Simulation summary

r2SCAN run on Y3Mg3IrPtCu (P-6, hexagonal) finished: theoretical band gap = 0.00 eV
HSE06 run on CaGa3(BO3)4 (R32) finished: theoretical band gap = 0.00 eV
HSE06 run on Bi2Sb2Te3 (R-3m) finished: theoretical band gap = 0.00 eV
HSE06 run on hollandite KIr4O8 (I4/m, tetragonal) finished: theoretical band gap = 0.00 eV
HSE06 run on LaCeVN4 (Cmcm, orthorhombic) finished: theoretical band gap = 0.00 eV
SCAN0 run on MgZn2SeTe2 (P3m1, trigonal), under uniaxial strain of +3.6% in the [0001] direction, other dimensions fixed finished: theoretical band gap = 2.17 eV
HSE06 run on RuAl2 (Fddd) finished: theoretical band gap = 0.59 eV; vs expt.: band gap = 0.3 eV (polycrystal, 95% dense, Arrhenius fit of resistivity above 500 K)
HSE06 run on Ca3Sn2 (P4_32_12, tetragonal) finished: theoretical band gap = 0.49 eV
HSE06 run on CsRbK2Br4 (P2/m, monoclinic), using the CsRbK2Cl4 cell parameters finished: theoretical band gap = 5.75 eV
HISS run on Ta2CrIr (P4/mmm, tetragonal) finished: theoretical band gap = 0.00 eV
B3LYP run on rock-salt SrO (Fm-3m, cubic), based on the r2SCAN crystal structure finished: theoretical band gap = 5.22 eV; vs expt.: band gap = 5.7 eV
HSE06 run on SrZnNiF6 (P-31c, trigonal) finished: theoretical band gap = 6.34 eV
HSE06 run on AgInS2 (Ama2) finished: theoretical band gap = 0.26 eV; vs expt.: AgInS2 (chalcopyrite, I-42d): band gap = 1.9 eV (298 K, low-temperature form)
GW (G0W0 from r2SCAN) run on KSr(CO3)F (P-6m2, hexagonal) finished: theoretical band gap = 7.57 eV; vs expt.: optical gap = 6.36 eV (single crystal, UV transmission cut-off wavelength)
evGW0@PBEsol run on Cd3S2Se (Imm2, orthorhombic) finished: theoretical band gap = 1.69 eV
HSE06 run on La2OBr3 (C2/m) finished: theoretical band gap = 1.48 eV
HISS+SOC run on Nb5WSn2 (P-4m2, tetragonal) finished: theoretical band gap = 0.00 eV
HSE06 run on Na2CaNpBr8 (P2/m) finished: theoretical band gap = 2.35 eV
HSE06 run on Pb2CrO5 (C2/m) finished: theoretical band gap = 2.47 eV; vs expt.: Pb2CrO5 (C2/m): band gap = 2.2 eV (film, spectral photoconductivity)
GW (G0W0 from r2SCAN) run on InPS4 (I-4, tetragonal) finished: theoretical band gap = 3.95 eV; vs expt.: band gap = 3.44 eV
HSE06 run on Ra2PuN3 (Cmcm, orthorhombic) finished: theoretical band gap = 0.89 eV
HSE06 run on InAl2As3 (Cm, monoclinic), Cm-ordered finished: theoretical band gap = 1.91 eV
HSE06 run on AgAsF4 (P4/mmm, tetragonal) finished: theoretical band gap = 3.21 eV
HSE06 run on HgP2 (P4_32_12, tetragonal) finished: theoretical band gap = 1.82 eV
HSE06 run on Ba3Hf2O7 (I4/mmm, tetragonal) finished: theoretical band gap = 5.16 eV
optB86b-vdW run on ZrTi2Se6 (R-3, rhombohedral), under biaxial strain of +4.5% in the (0001) plane finished: theoretical band gap = 0.00 eV
GW (G0W0 from r2SCAN) run on Al4SiC4 (Pnma, orthorhombic) finished: theoretical band gap = 2.33 eV; vs expt.: Al4SiC4 (hexagonal wurtzite-type Al4SiC4, P63mc): band gap = 2.5 eV (phase modulated spectroscopic ellipsometry)
DD-RSH-CAM+SOC run on SbPbF7 (P-1), at 4 GPa finished: theoretical band gap = 7.45 eV
HSE06 run on Ni5(SeO3)4Br2 (P-1) finished: theoretical band gap = 4.27 eV
LDA (VWN) run on TaMoSi (Ima2, orthorhombic) finished: theoretical band gap = 0.00 eV
BEEF-vdW run on Sr2ScTaO6 (I4/m, tetragonal) finished: theoretical band gap = 3.46 eV
HSE06 run on Pt3Ag2 (I4/mmm, tetragonal), (101) surface plane, 8.3 Å thick film finished: theoretical band gap = 0.00 eV